DFT results

MgNb2O6 (space group Pbcn)
functional: r2SCAN
mean linear thermal expansion at 300 K: 6.3 ppm/K
mean linear thermal expansion from 300 to 1000 K: 7.7 ppm/K
fully quasi harmonic thermal expansion at 300 K: 6.5 ppm/K
mean Gruneisen parameter at 300 K: 1.02
thermal pressure at 300 K: 2.7 MPa/K
zero point swelling: 0.72 % of volume

silica (SiO2) (space group No. 20)
functional: r2SCAN
mean linear thermal expansion at 300 K: -1.5 ppm/K
mean linear thermal expansion from 300 to 1000 K: 0.9 ppm/K
mean Gruneisen parameter at 300 K: -0.05
thermal pressure at 300 K: -0.09 MPa/K
zero point swelling: 1.10 % of volume
volume at 300 K: 14.98 Å³/atom
experiment: volume = 15.08 Å³/atom (diffraction); SiO2 (amorphous): linear thermal expansion coefficient = 0.55 10⁻⁶/K (bulk); SiO2 (quartz, P3121): Grüneisen parameter = 0.667 (thermal Grüneisen parameter)